Simulation summary

formula, symmetry, system, observed, method, remark, result
Ca2ZnWO6, I4/m, -, -, PET-MAD-S 1.6 (machine-learned potential), -, frequency of the lowest Γ-point optical mode (negative values denote imaginary frequencies) -139.7 cm⁻¹
HfNb2C2N, P3m1, -, -, PET-OMat-S (machine-learned potential), -, mean atomic volume 11.6 Å³/atom
CdIn2Se2S2, C2, -, -, r2SCAN+rVV10, -, mean atomic volume 27.0 Å³/atom
Pb4GeSn3, Cmm2, -, -, PBEsol, -, E_f 0.21 eV atom⁻¹
AmI2·2H2O, C2/c, -, -, r²SCAN, -, distance to the convex hull 17 meV/atom; cohesive energy (E_coh) 3.46 eV atom⁻¹; calculated density 5.55 g cm⁻³; formation enthalpy with spin-orbit coupling -1.226 eV atom⁻¹
MgHg3Te4, P-43m, -, -, r2SCAN+rVV10, -, distance to the convex hull 13 meV/atom; cohesive energy (E_coh) 2.12 eV atom⁻¹; calculated density 6.86 g cm⁻³; formation enthalpy with spin-orbit coupling -0.375 eV atom⁻¹
Sr2GdMoO6, P21/c, -, -, HSE06, -, size of the largest magnetic moment inside any gadolinium atomic sphere 6.85 μB; size of the largest magnetic moment inside any molybdenum atomic sphere 0.51 μB
FrPtF6, R-3m, under biaxial strain of +2% in the (0001) plane, -, PET-MAD-S 1.6 (machine-learned potential), doubtful: it relaxed to a cell whose proportions differ from the given one's by over 8%, total energy per atom referenced to zero strain 1.836 meV/atom; average in-plane stress (tensile positive) 0.769 GPa
MoTeO6, R-3, Tb_Mo, -, r2SCAN with HSE06 band edges, -, "ZPL of the conduction-band-to-defect transition (initial charge state -2) 1.54 eV; reorganisation energy λ for electron capture by a centre of charge -2 0.42 eV; ⟨ħω⟩ (e⁻ capture, initial q = -2) 67 meV; lower limit on the Huang–Rhys factor for electron capture by a center of charge -2 6.4; classical barrier for nonradiative electron capture in the -2 charge state 0.73 eV; emission maximum assuming radiative electron capture by a center of charge -2 1.11 eV"
2H-AgAlO2, -, -, AgAlO2 (Pna21): band gap = 2.95 eV (powder), HSE06, -, theoretical band gap E_g 2.89 eV
WAl, P4/mmm, -, -, LDA, -, frequency of the lowest Γ-point optical mode (negative values denote imaginary frequencies) 194.8 cm⁻¹
FeCoGa2, P4/mmm, -, -, r²SCAN, -, average Fe Bader charge -0.02 e; average Co Bader charge -0.32 e; average Ga Bader charge 0.17 e
Ti2Ga3, P4/m, "(110) surface, 17.6 Å film", -, LDA, -, theoretical band gap E_g 0.00 eV
Hf4Zn2Al5, P2/m, -, -, r²SCAN, -, "CIELAB lightness L* 79; color coordinate a* 1; b* (CIELAB color) 3; CIE 1976 a,b chroma 3"
C16H12Cl2CoN8, P-1, -, -, r2SCAN+rVV10, -, E_f 0.03 eV atom⁻¹
AgCuInGaSe4, I-4, -, -, r2SCAN+rVV10, -, distance to the convex hull 4 meV/atom; cohesive energy (E_coh) 3.50 eV atom⁻¹; calculated density 5.73 g cm⁻³
Y6MnSn2S14, P3, -, -, r²SCAN, -, average Y Bader charge 2.06 e; average Mn Bader charge 1.22 e; average Sn Bader charge 1.62 e; average S Bader charge -1.20 e
C18H22N4O8, P-1, -, -, r2SCAN+rVV10, -, second-order elastic constant C11 31.5 GPa; second-order elastic constant C12 10.5 GPa; second-order elastic constant C13 16.4 GPa; second-order elastic constant C22 19.5 GPa; second-order elastic constant C23 17.4 GPa; second-order elastic constant C33 54.2 GPa
NASICON-type AgZr2(PO4)3, -, -, -, r²SCAN, -, P–O nearest-neighbor distance 1.53 Å; Zr–O nearest-neighbor distance 2.05 Å; Ag–O nearest-neighbor distance 2.58 Å
C16H12O5Zn, P2/c, -, -, r2SCAN+rVV10, -, calculated density 1.78 g cm⁻³
Ni2SnSb, P-6m2, "+2.25% (11-20) biaxial strain, out-of-plane dimension fixed", -, LDA, -, DOS near E_F (about ±0.2 eV) 0.548 states/eV per atom; average band velocity magnitude at E_F 5.968 10⁵ m/s
PtTe2F, C2/m, at 300 K, -, r2SCAN+rVV10, -, wavenumber below which modes carry 50% of the heat in a polycrystal with 100 nm grains 54 cm⁻¹; wavenumber below which modes carry 90% of the heat in a polycrystal with 100 nm grains 96 cm⁻¹
NaVWO6, Cm, -, -, r²SCAN, -, electric field gradient (EFG) V_zz at sodium nuclei 0.76 ×10²¹ V/m²; η_Q(Na) 0.93; modulus of the sodium nuclear quadrupole coupling e²Qq/h 1.91 MHz; highest nuclear quadrupole resonance frequency of sodium 1.08 MHz; electric field gradient (EFG) V_zz at vanadium nuclei -4.12 ×10²¹ V/m²; η_Q(V) 0.35
SrLaPt2Ga2, P-3m1, -, -, PBEsol, -, "elastic stiffness constant C33 72.75 GPa; elastic stiffness constant C44 23.30 GPa; orientationally averaged unscreened plasma frequency 4.553 eV; in-plane Drude plasma frequency 5.011 eV; bare c-axis plasma frequency ω_p,c 3.458 eV; direction-averaged ρλ 14.22 10⁻¹⁶ Ω m²"